Simulation summary

rubidium protactinium uranium arsenide (Rb₃PaU₂As₆) [C2/m] by r2SCAN+rVV10 -> hole mass (along a) 1.7 m_e, hole mass (along b) 1.7 m_e, hole mass (normal to the ab plane) 14 m_e
ZrP₂S₆ [P4₂/m], chlorine on the sulfur site (Cl(S)), 8k position, fractional coordinates 0.21, 0.31, 0.18 by HSE06 -> transition level above valence band (+1/-1) 1.65 eV, transition level below conduction band (+1/-1) 0.85 eV
dhcp Gd by r2SCAN -> permittivity at 633 nm (ε1) 0.14, permittivity at 633 nm (ε2) 16
In2AlAs3 [Cc], interstitial H by r2SCAN+rVV10, against HSE06's band edges -> defect's deepest level, from the nearer band edge 0.45 eV, defect's donor level, below the conduction-band bottom 0.45 eV, defect's acceptor level, above the valence-band top 0.78 eV, formation energy of interstitial H⁺ at the valence-band top 1.15 eV
intermetallic CaY₄Bi₅(011) [Immm], terminated by Ca over Bi by r2SCAN+rVV10 -> work function 3.36 eV
C₁₅H₁₅N₃S [P1̄] by r2SCAN+rVV10 -> field gradient Vzz (S) 21.1 ×10²¹ V/m², field gradient's asymmetry (S) 0.68, quadrupole coupling size (S) 35.4 MHz, highest NQR line (S) 19.0 MHz
Sr₃Te₄O₁₁ [P1̄], n-type conduction by r2SCAN + SOC -> Seebeck coefficient at 900 K (doping 1e+18 per cm³) -701 μV/K, Seebeck coefficient at 900 K (doping 1e+19 per cm³) -502 μV/K, Seebeck coefficient at 900 K (doping 1e+20 per cm³) -303 μV/K, Seebeck coefficient at 900 K (doping 1e+21 per cm³) -102 μV/K
intermetallic VCo₃ [P6₃/mmc] by r2SCAN + SOC -> magnetic anisotropy constant -0.15 MJ/m³, magnetic anisotropy energy -0.0099 meV per magnetic atom, spin magnetisation 0.50 T
ordered Hg₀.₅Cd₀.₅Te(010) [Pbam] by r2SCAN+rVV10 -> surface energy 0.32 J/m2
intermetallic BaIrInSn [R3m] by r2SCAN -> calculated band gap 0.00 eV
CdBeS2 [P-4m2], holes by r2SCAN + SOC -> highest power factor over relaxation time (300 K) 10 ×10¹⁰ W/(m K² s), highest power factor over relaxation time (600 K) 28 ×10¹⁰ W/(m K² s), highest power factor over relaxation time (900 K) 53 ×10¹⁰ W/(m K² s)
Fe5AlS8 [R-3m] by r2SCAN+DMFT at 600 K with no U on the anions and a fixed double counting -> daylight transmittance of a metal's 10 nm film by DMFT 43 %, paramagnet's gap in DMFT's optics 0.0 eV, weight of the conductivity under 0.5 eV by DMFT, as a share of the bands' 71 %, absorption coefficient at 5000 nm by DMFT 22.6 per μm, reflectance at 5000 nm by DMFT 81 %, solar absorptance of a flat surface by DMFT 55 %
intermetallic RhCu₂In [I4̄m2] by PBEsol -> lowest optical phonon at the zone centre (negative if imaginary) 142.3 cm⁻¹, resistivity from phonons at 300 K (in the basal plane) 9.865 μΩ cm, resistivity from phonons at 300 K (along c) 4.992 μΩ cm, electron-phonon coupling constant λ 0.232, electrons' mean free path at 300 K 14.44 nm
iron chromium germanide (Fe₂CrGe) [F4̄3m] by r2SCAN -> interband ε2 (3 eV) 20, interband ε2 (5 eV) 8.8
Hf₃O₃N₂ [Cm], vacancy on the oxygen sublattice (V(O)), 2a site at (0.91, 0, 0.82) by r2SCAN with HSE06 band edges -> transition level above valence band (+2/+1) 2.06 eV, transition level below conduction band (+2/+1) 2.48 eV, transition level above valence band (0/-1) 3.95 eV, transition level below conduction band (0/-1) 0.60 eV, transition level above valence band (-1/-2) 4.26 eV
intermetallic NbPd₄Cu [C2/m] by r2SCAN -> unscreened plasma energy of free electrons 3.85 eV, least unscreened plasma energy over polarisations 3.48 eV, lowest plasmon 8.75 eV, sunlight absorbed by an opaque piece 40 %, daylight through a 10 nm film 15 %, width of hyperbolic range 0.00 eV
SrIr2Ge2 [I4/mmm], (100) surface, 6.3 Å film by HSE06 (remark: doubtful: it includes the strain energy of another functional's geometry) -> surface energy 1.50 J/m2
rubidium magnesium chloride (RbMgCl₃) [P6₃/mmc], (101̄1) facet, terminated by Rb (out of RbCl) over RbCl₃, RbCl and Mg, from the bulk band edges by HSE06 -> surface ionization energy 6.93 eV
intermetallic SrMgAg₄Ga₂ [R3̄m] by r2SCAN -> elastic constant (C11) 111 GPa, elastic constant (C12) 56.1 GPa, elastic constant (C13) 39.9 GPa, elastic constant (C33) 61.9 GPa, elastic constant (C44) 19.2 GPa, elastic constant (C14) -14.5 GPa
potassium oxide (KO) [Cmce], -1.5% [100] uniaxial strain by r2SCAN -> volume 18.8 Å³/atom; vs measured: unstrained KO (Cmce): volume 19.10 Å³/atom (diffraction)
intermetallic MgCo₅Al₄ [P4/mmm] by r2SCAN -> Curie Weiss temperature -201 K
intermetallic MgZrRhIn [F4̄3m] by HSE06 (remark: doubtful: it includes the strain energy of another functional's geometry) -> formation energy -0.50 eV/atom
intermetallic Mo₂RhNi(110) [Pmmm], 11.0 Å thick film by HSE06 -> calculated band gap 0.00 eV
CuZn6Ga [P4/mmm] by r2SCAN (remark: elastically unstable) -> elastic constant (C11) 140 GPa, elastic constant (C12) 71.6 GPa, elastic constant (C13) 67.2 GPa, elastic constant (C33) 141 GPa, elastic constant (C44) -13.9 GPa, elastic constant (C66) 0.4 GPa
Zn₁₆Ge₁₅Sb₃₂Po [P4̄] by HSEsol -> calculated band gap 0.19 eV
cesium strontium cadmium chloride (Cs₃SrCd₂Cl₉) [P3̄m1] by r2SCAN+rVV10 -> nearest neighbours (Cd–Cl) 2.60 Å, nearest neighbours (Sr–Cl) 2.80 Å, nearest neighbours (Cs–Cl) 3.73 Å
YCuMnGe2 [I-4m2], +1.5% uniaxial strain along [110] by r2SCAN -> lowest optical phonon at the zone centre (negative if imaginary) 88.03 cm⁻¹
Sr3MnSnO7 [I4mm] by HSE06 -> calculated band gap 1.80 eV
intermetallic Fe₅Al₈ [I4̄3m], Mo at infinite dilution by r2SCAN (remark: it replaces Fe) -> heat of solution at saturation 0.57 eV, change of volume 8.3 Å³ per solute atom, solute moment 0.5 μB
orthorhombic YF₃ [Pnma], titanium on the yttrium site (Ti(Y)), under the most favorable growth conditions for the defect by r2SCAN with HSE06 band edges (remark: further charges may be stable) -> formation energy with Fermi level at valence band top (charge +1) -3.62 eV, formation energy with Fermi level at valence band top (charge -1) 8.08 eV, formation energy with Fermi level at valence band top (charge -2) 17.87 eV, formation energy with Fermi level at valence band top (charge -3) 27.68 eV
niobium tungsten titanium oxide (Nb₂WTiO₈) [Cmmm], (100) facet, 10.2 Å thick film by HSE06 -> work function 3.92 eV
HfCuBi [Pmma] by r2SCAN+rVV10 -> calculated band gap with spin-orbit coupling 0.00 eV